First-principles data

Formula  Symmetry  System  Theory  Result  lab value
Sn$_{2}$Zn$_{2}$As$_{3}$P  #5  absolute temperature 300 K  r²SCAN+rVV10  κ$_{L}$ along a 19 W/(m K); lattice thermal conductivity along the b axis 19 W/(m K); c-axis lattice thermal conductivity 18 W/(m K)  ZnSnP0.5As1.5 (alloy, I-42d): thermal conductivity 2.8 W/(m K) (300 K, flash thermal diffusivity)
CaMn$_{3}$O$_{13}$P$_{3}$  #11  absolute temperature 300 K  r²SCAN+U  lattice heat conductivity 2.0 W/(m K); k$_{L}$ (no isotope scattering) 2.0 W/(m K); lattice thermal conductivity κ$_{L}$ for 100 nm grains 1.8 W/(m K); lattice thermal diffusivity α$_{L}$ 0.85 mm²/s; isochoric heat capacity per unit volume 2.39 MJ/(m³ K); heat-capacity-weighted phonon–phonon linewidth in per cent of frequency 3.8  -
ZnBr$_{2}$  #142  absolute temperature 300 K  r²SCAN+rVV10  κ$_{L}$ along a 0.46 W/(m K); lattice thermal conductivity along the b axis 0.46 W/(m K); c-axis lattice thermal conductivity 0.61 W/(m K)  -
ScZn$_{2}$BiO$_{6}$  #146  absolute temperature 300 K  r²SCAN  lattice heat conductivity 3.5 W/(m K); k$_{L}$ (no isotope scattering) 3.5 W/(m K); lattice thermal conductivity κ$_{L}$ for 100 nm grains 2.3 W/(m K); lattice thermal diffusivity α$_{L}$ 1.2 mm²/s; isochoric heat capacity per unit volume 2.84 MJ/(m³ K); heat-capacity-weighted phonon–phonon linewidth in per cent of frequency 3.3  -
parakeldyshite (ZrNa$_{2}$Si$_{2}$O$_{7}$)  -  absolute temperature 300 K  r²SCAN  κ$_{L}$ along a 2.1 W/(m K); lattice thermal conductivity along the b axis 1.9 W/(m K); c-axis lattice thermal conductivity 1.8 W/(m K)  -
GaPSe$_{3}$S  #1  absolute temperature 300 K  r²SCAN+rVV10  κ$_{L}$ along a 3.8 W/(m K); lattice thermal conductivity along the b axis 3.8 W/(m K); c-axis lattice thermal conductivity 4.7 W/(m K)  -
Al$_{4}$Ga$_{2}$O$_{9}$  #165  absolute temperature 300 K  r²SCAN  lattice heat conductivity 16 W/(m K); k$_{L}$ (no isotope scattering) 16 W/(m K); lattice thermal conductivity κ$_{L}$ for 100 nm grains 8.4 W/(m K); lattice thermal diffusivity α$_{L}$ 5.0 mm²/s; isochoric heat capacity per unit volume 3.13 MJ/(m³ K); heat-capacity-weighted phonon–phonon linewidth in per cent of frequency 1.1  -
AgSr$_{2}$F$_{8}$  #71  absolute temperature 300 K  r²SCAN  κ$_{L}$ along a 1.7 W/(m K); lattice thermal conductivity along the b axis 1.9 W/(m K); c-axis lattice thermal conductivity 1.4 W/(m K)  -
Ca$_{4}$SiP$_{4}$  #137  absolute temperature 300 K  r²SCAN  κ$_{L}$ along a 5.1 W/(m K); lattice thermal conductivity along the b axis 5.1 W/(m K); c-axis lattice thermal conductivity 4.0 W/(m K)  -
KAlTe2  I4/mcm  at 600 K  r²SCAN+rVV10  κ$_{L}$ along a 0.60 W/(m K); lattice thermal conductivity along the b axis 0.60 W/(m K); c-axis lattice thermal conductivity 2.1 W/(m K)  -
Rh$_{2}$LaO$_{6}$  #162  absolute temperature 600 K  r²SCAN  κ$_{L}$ along a 3.4 W/(m K); lattice thermal conductivity along the b axis 3.4 W/(m K); c-axis lattice thermal conductivity 2.2 W/(m K)  -
ZnCu$_{2}$SiSe$_{4}$  #31  absolute temperature 600 K  r²SCAN  κ$_{L}$ along a 2.3 W/(m K); lattice thermal conductivity along the b axis 2.0 W/(m K); c-axis lattice thermal conductivity 2.5 W/(m K)  -
AsPO$_{4}$  #62  absolute temperature 300 K  r²SCAN+rVV10  lattice heat conductivity 4.0 W/(m K); k$_{L}$ (no isotope scattering) 4.0 W/(m K); lattice thermal conductivity κ$_{L}$ for 100 nm grains 3.2 W/(m K); lattice thermal diffusivity α$_{L}$ 1.8 mm²/s; isochoric heat capacity per unit volume 2.19 MJ/(m³ K); heat-capacity-weighted phonon–phonon linewidth in per cent of frequency 2.0  -
MnLa$_{4}$OSe$_{6}$  #186  absolute temperature 300 K  r²SCAN  lattice heat conductivity 0.57 W/(m K); k$_{L}$ (no isotope scattering) 0.57 W/(m K); lattice thermal conductivity κ$_{L}$ for 100 nm grains 0.52 W/(m K); lattice thermal diffusivity α$_{L}$ 0.35 mm²/s; isochoric heat capacity per unit volume 1.60 MJ/(m³ K); heat-capacity-weighted phonon–phonon linewidth in per cent of frequency 4.1  -
LiSr$_{3}$Be$_{3}$B$_{3}$O$_{9}$F$_{4}$  #160  absolute temperature 600 K  r²SCAN  κ$_{L}$ along a 1.4 W/(m K); lattice thermal conductivity along the b axis 1.4 W/(m K); c-axis lattice thermal conductivity 1.1 W/(m K)  -
GaF$_{3}$  #167  absolute temperature 600 K  r²SCAN  lattice heat conductivity 5.6 W/(m K); k$_{L}$ (no isotope scattering) 5.6 W/(m K); lattice thermal conductivity κ$_{L}$ for 100 nm grains 4.7 W/(m K); lattice thermal diffusivity α$_{L}$ 1.7 mm²/s; isochoric heat capacity per unit volume 3.39 MJ/(m³ K); heat-capacity-weighted phonon–phonon linewidth in per cent of frequency 4.4  -